Task: estimate the WC result for L12 FePt3 [Pm-3m] (remark: not the ground state; doubtful: it includes the strain energy of another functional's geometry).
Answer: formation energy -0.2 eV per atom
In the lab, it shows a formation enthalpy of -82.78 kJ/mol (high-temperature direct synthesis calorimetry).

Task: estimate the r²SCAN+rVV10 result for BaRbAs<sub>3</sub> [C2/m].
Answer: energy above hull 29 meV/atom, cohesive energy 3.26 eV/atom and density 4.49 g/cm³

Q: What does r²SCAN+rVV10 give for Pb2BiVO6 [P21/c]?
A: The energy above hull is 0.0 meV/atom, the cohesive energy is 4.92 eV/atom, the density is 7.99 g/cm³ and the formation energy with spin-orbit coupling is -1.739 eV/atom.

Task: estimate the r²SCAN+rVV10 result for Pa<sub>6</sub>BCl<sub>15</sub> [Im-3m].
Answer: field gradient Vzz (B) -0.094 ×10²¹ V/m², field gradient's asymmetry (B) 0.00, quadrupole coupling size (B) 0.092 MHz and highest NQR line (B) 0.046 MHz

Q: What does r²SCAN+rVV10 give for YPTeS<sub>3</sub> [P-1]?
A: The electron mass (at 3° from [110]) is 0.54 m_e, the electron mass (at 7° from [1−1−1]) is 0.75 m_e and the electron mass (at 12° from [1−11]) is 1.9 m_e.

Task: estimate the r²SCAN+rVV10 result for a film of P6<sub>4</sub>22 TaSi<sub>2</sub>(0001) on I4/mmm SnF<sub>4</sub>(001).
Answer: shortest distance across 1.64 Å and interface dipole -2.78 eV

Task: estimate the HSE result for ZrTa2C [Cmmm] (remark: doubtful: the cell is unstable against strain in DFT).
Answer: shear modulus (Hill average) 58.97 GPa, Young's modulus (Hill average) 160.2 GPa, Poisson's ratio (Hill average) 0.359, longitudinal speed of sound in a polycrystal 4.738 km/s, transverse speed of sound in a polycrystal 2.224 km/s and elastic Debye temperature 294.6 K

Q: What does HSE06+SOC give for electrons in MgZnGe2O6 [C2/c]?
A: The Seebeck coefficient at 300 K (doping 1e+18 per cm³) is -355 μV/K, the Seebeck coefficient at 300 K (doping 1e+19 per cm³) is -170 μV/K and the Seebeck coefficient at 300 K (doping 1e+20 per cm³) is -48 μV/K.

Task: estimate the r²SCAN result for IrNi<sub>2</sub>Ta [Cmcm].
Answer: formation energy -0.5 eV per atom

Q: What does r²SCAN+U give for rutile MnF<sub>2</sub> [P4<sub>2</sub>/mnm]?
A: The mean phonon frequency (Mn) is 200 cm-1 and the mean phonon frequency (F) is 260 cm-1.

Task: estimate the r²SCAN+rVV10 result for La2PBr2 [P-3m1] (remark: metallic, and in good metals electrons carry most of the heat).
Answer: bulk over shear modulus 1.87, longitudinal sound speed 3.22 km/s, transverse sound speed 1.80 km/s, mean sound speed 2.00 km/s, Debye temperature 189 K and minimum lattice thermal conductivity 0.38 W/(m K)

Task: estimate the r²SCAN+rVV10 result for V<sub>2</sub>Ra<sub>3</sub>S<sub>8</sub> [R-3m].
Answer: electron mass (in the ab plane) 2.3 m_e and electron mass (along c) 2.3 m_e

Task: estimate the HSE result for the Al self-interstitial in Al<sub>3</sub>InAs<sub>4</sub> [P-43m] (remark: further charges may be stable).
Answer: transition level above valence band (+3/+2) 0.96 eV, transition level below conduction band (+3/+2) 1.22 eV, transition level above valence band (+2/+1) 1.04 eV, transition level below conduction band (+2/+1) 1.14 eV, transition level above valence band (+1/0) 2.09 eV and transition level below conduction band (+1/0) 0.09 eV

Q: What does SOGGA give for RuRh [Pmmn]?
A: The volume is 13 Å³ per atom.

Task: estimate the r²SCAN+U result for Mg3Ni3MnO8 [R-3m].
Answer: highest phonon frequency 689 cm-1, highest longitudinal phonon frequency at gamma 674 cm-1, mean phonon frequency 381 cm-1, Debye temperature of the mean phonon frequency 731 K, widest phonon gap 0 cm-1 and zero point energy 70.9 meV/atom

Task: estimate the r²SCAN result for PtPdSb [Pnma].
Answer: states at Fermi level with spin-orbit coupling 0.48 per eV per atom